[r2SCAN] Pt₅Au intermetallic (#12): colour CIELAB (L*) = 89, colour CIELAB (a*) = 0.00, colour CIELAB (b*) = 4, colour CIELAB (C*) = 4
[LDA] In2Ga2ZnCuO8 (Pm): net moment = 0.1 μB per atom
[r2SCAN+rVV10] PtPdS₄ (platinum palladium sulfide) (#14), on the lattice of PtPdSe4 (remark: without LO-TO splitting): top optical phonon = 404 cm⁻¹
[r2SCAN] ordered GeSe₀.₅S₁.₅ (#8): powder d = 2.17 pm/V, largest d with pump and harmonic polarised alike = 3.32 pm/V, Miller ratio = 0.041 pm/V
[r2SCAN] Cu3Au2 (Immm): electrons per atom (filled shells, Cu 3d) = 9.8, band centre from the Fermi level (filled shells, Cu 3d) = -2.75 eV, electrons per atom (filled shells, Au 5d) = 9.8, band centre from the Fermi level (filled shells, Au 5d) = -4.66 eV
[HSE06] delafossite AgScO2 (R-3m): theoretical least direct gap = 4.17 eV, theoretical band gap with spin-orbit coupling = 3.49 eV [experiment: optical gap = 3.8 eV (powder, diffuse reflectance)]
[r2SCAN with HSE06's shift] non-crystalline indium magnesium gallium zinc oxide (In₀.₄₈Mg₀.₂₄Ga₀.₂Zn₀.₀₈O₁.₃₄) (remark: a learned potential made the glass): refractive index at 633 nm = 1.999
[r2SCAN+rVV10] MoPt₂Te₆ (molybdenum platinum telluride) (#12): energy of formation = -0.3 eV per atom
[r2SCAN+rVV10] Bi₃SnS₆ (bismuth tin sulfide) (#11): energy above hull = 103 meV/atom, cohesive energy = 3.32 eV/atom, density = 6.05 g/cm³, formation energy with spin-orbit coupling = -0.271 eV/atom
[v2-sregTM] YLuO₃ (yttrium lutetium oxide) (#62), +1.5% biaxial strain in the (001) plane: theoretical smallest direct gap = 4.332 eV
[r2SCAN] LiEuBO₃ (#12): mean Bader charge (Li) = 0.91 e, mean Bader charge (Eu) = 1.59 e, mean Bader charge (B) = 2.36 e, mean Bader charge (O) = -1.62 e
[AM05] Au5In (P-62m): volume = 18 Å³ per atom
[LDA] Mg₂Cd₄TeSSe₄ (#12): volume = 22 Å³ per atom
[r2SCAN] K₃YTe₂O₉ (#194): mean Bader charge (K) = 0.87 e, mean Bader charge (Y) = 2.31 e, mean Bader charge (Te) = 3.39 e, mean Bader charge (O) = -1.30 e
[r2SCAN] TiTaMo intermetallic (#63): resistivity times mean free path along worst axis = 15.7 ×10⁻¹⁶ Ω m²
[r2SCAN] VW₂Si₆ (vanadium tungsten silicide) (#21): energy of formation = -0.3 eV per atom
[r2SCAN] RuB2-type OsB₂: states at Fermi level with spin-orbit coupling = 0.18 per eV per atom, cohesive energy with spin-orbit coupling = 6.94 eV/atom
[r2SCAN+U] Cs₂UI₄Br₂ (#2): effective density of valence states at 300 K = 7.9e+19 per cm³, distance to the next valence band of its spin = 0.02 eV, distance to the valence top of the other spin = 0.29 eV
[r2SCAN] Ti₂MoCr intermetallic (#166): largest atomic moment = 2.89 μB, magnetisation = 0.00 T, size of the spin polarisation at Fermi level = 0.00 %
[r2SCAN] Ca₈Pd₃Ag₂ intermetallic (#65): mean Bader charge (Ca) = 1.27 e, mean Bader charge (Pd) = -1.99 e, mean Bader charge (Ag) = -2.08 e
[r2SCAN] V₃Mn₈Ga intermetallic (#156): log moment slope with log volume = 2.08, hydrostatic bulk modulus = 72.3 GPa
[HSE06+D3] LuSbCl₆ (#5): theoretical smallest direct gap = 4.526 eV
[r2SCAN with HSE06 band edges] matlockite-type NdOCl, magnesium incorporated on the neodymium sublattice (MgNd) (remark: further charges may be stable): emission width at 300 K (electron capture at charge 0) = 0.64 eV
[r2SCAN with hybrid band edges] amorphous Hf0.5Zr0.5O1.71N0.19 on 4H-SiC (remark: a learned potential made the glass): hole barrier = 1.53 eV
[HSEsol] Zr₂Nb₂CB₃ (#65): theoretical band gap = 0.0 eV
[r2SCAN] bcc Cu: mean Bader charge (Cu) = 0.00 e
[r2SCAN] RuIrGa₂ intermetallic (#123) (remark: doubtful): mean Fermi velocity = 7.018 10⁵ m/s
[HSE06] ordered Zr₄Al₀.₅Ga₀.₅ (#83): density of states within about 0.2 eV of the Fermi level = 0.982 states/eV per atom, shear modulus (Hill average) = 43.96 GPa, Young's modulus (Hill average) = 114.3 GPa, elastic constant C11 = 146.3 GPa, elastic constant C12 = 71.18 GPa, elastic constant C13 = 74.47 GPa
[r2SCAN] Y₂Ir₄AlGe₃ (yttrium iridium aluminum germanide) (#115): mean Bader charge (Y) = 1.84 e, mean Bader charge (Ir) = -1.59 e, mean Bader charge (Al) = 1.97 e, mean Bader charge (Ge) = 0.24 e
[a dielectric-dependent hybrid + SOC] junction between Sr₀.₅Ca₀.₅Zr₀.₇₅Ti₀.₂₅O₃ and Sr₀.₅Ba₀.₅TiO₃, strained to Sr₀.₅Ca₀.₅Zr₀.₇₅Ti₀.₂₅O₃ (001): hole barrier from the first layer into the second = -0.684 eV, theoretical first layer's gap = 4.876 eV, theoretical second layer's gap = 3.195 eV
[r2SCAN] NaLaSn₂(P₂S₆)₂ (#1), no spin: density = 3.23 g/cm³, cohesive energy = 3.80 eV/atom
[HSE06 + SOC] KAuO₂ (potassium gold oxide) (#47), holes: Seebeck coefficient at 600 K (doping 1e+18 per cm³) = 730 μV/K, Seebeck coefficient at 600 K (doping 1e+19 per cm³) = 533 μV/K, Seebeck coefficient at 600 K (doping 1e+20 per cm³) = 341 μV/K, Seebeck coefficient at 600 K (doping 1e+21 per cm³) = 183 μV/K